We ran DFT (r2SCAN) on Sc8Hf6N9 [#166] and found that its net spin moment is 0.0 μB per atom.

When LaAgSi2 [#11] is calculated with DFT (r2SCAN), the product of resistivity and electron mean free path along the least favourable axis is 59.5 ×10⁻¹⁶ Ω m².

We ran DFT (r2SCAN) on copper zinc germanium sulfide (Cu2ZnGeS4) [#1] and found that its volume is 19 Å³ per atom.

When Y3Rh2Ga9 [#71] is calculated with DFT (r2SCAN), the real part of the dielectric function at 633 nm is 0.89 and the imaginary part of the dielectric function at 633 nm is 30.

When MgHf3CN3 [Pm-3m] is calculated with DFT (r2SCAN), the volume is 12 Å³ per atom.

When rhombohedral germanium telluride is calculated with r²SCAN+D4, the calculated E_gap is 0.6 eV. As measured, it has a band gap of 0.6 eV (distorted rock salt).

We ran DFT-PBEsol on Au_Be in Be3ZnTe4 [#215] (1-in-12 replacement) (remark: doubtful) and found that its substitutional energy is 1.2 eV.

We ran DFT (r2SCAN) on Y2ScAlN [P4/mmm] and found that its bare Drude plasma energy is 3.13 eV, its lowest-energy plasmon is 0.67 eV, its interband transition threshold is 0.70 eV, its optical transparency window width ΔE above the plasmon is 0.03 eV, its α_s (opaque sample) is 51 % and its luminous transmittance T_lum for a 10 nm thin film is 20 %.